First-principles data

When LaZn2P2 in I4/mmm (on the lattice of LaCu2P2) is calculated with WC, the density of states within about 0.2 eV of the Fermi energy is 0.341 states/eV per atom.
When Ag$_{2}$P$_{2}$O$_{7}$ in No. 15 is calculated with hybrid DFT (HSE06), the calculated electronic band gap is 2.05 eV.
When MgZnO$_{2}$ in No. 164 (+1% strain along the [0001] axis, no transverse cell relaxation) is calculated with LDA (VWN), the calculated lowest direct band-gap energy E$_{dir}$ is 1.894 eV. Experimentally, MgZnO2 (alloy, P63mc) has a band gap of 4.5 eV (film).
When KAgB$_{2}$Br$_{8}$ in No. 148 is calculated with r²SCAN+rVV10, the occupation n_3p per K atom is 6.0, the band center ε_3p − E$_{VBM}$ of occupied K states is -12.66 eV, the occupation n_4d per Ag atom is 9.9, the band center ε_4d − E$_{VBM}$ of occupied Ag states is -2.02 eV, the occupation n_2p per B atom is 2.2 and the occupation n_4p per Br atom is 5.2.
We ran hybrid DFT (HSE06) on As$_{2}$S$_{3}$O$_{12}$ in No. 14 and found that its calculated direct band gap is 6.53 eV and its calculated SOC-corrected band gap is 6.47 eV.
When Sr2Pt4InAl3 in P-4m2 is calculated with DFT (r2SCAN), the D(E$_{F}$) is 0.45 per eV per atom.
We ran DFT (r2SCAN) on La2Ni2Cu in P4/mbm and found that its mean atoms-in-molecules (AIM) basin volume for La is 22.1 Å3, its mean atoms-in-molecules (AIM) basin volume for Ni is 18.4 Å3 and its mean atoms-in-molecules (AIM) basin volume for Cu is 21.8 Å3.
When ZrSnTe in No. 129 is calculated with DFT (r2SCAN) (remark: metallic, and in good metals electrons carry most of the heat), the electronic thermal conductivity κ$_{e}$ at 300 K estimated using the Wiedemann-Franz law is 23 W/m·K, the Pugh's ratio B/G is 1.52, the longitudinal speed of sound is 4.67 km/s, the shear sound velocity is 2.76 km/s, the mean sound speed is 3.06 km/s, the θ$_{Debye}$ is 314 K and the glass limit of κ$_{lat}$ is 0.67 W/m·K.
We ran DFT (r2SCAN) on urusovite CuAlO(AsO$_{4}$) and found that its formation energy per atom is -1.82 eV/atom.
We ran PBEsol+D3 on the (110) surface of NaAlSe2 in I-42d (7.0 Å film) and found that its CBM depth below vacuum is 2.62 eV.
We ran r²SCAN+rVV10 on SbP5 in Cm (at 600 K) and found that its wavenumber below which modes carry 50% of the heat in a polycrystal with 100 nm grains is 96 1/cm and its wavenumber below which modes carry 90% of the heat in a polycrystal with 100 nm grains is 221 1/cm.
When NaMnF$_{4}$ in No. 14 is calculated with r²SCAN+U, the electron effective mass for density of states calculations is 13 m0, the conduction-band effective DOS at 300 K is 1.2e+21 per cm³, the energy separation to the next conduction band of the same spin is 0.00 eV, the exchange splitting between the conduction band minima of the two spin channels is 1.75 eV, the hole effective mass is 3.8 m0 and the density of states effective mass of holes is 3.2 m0.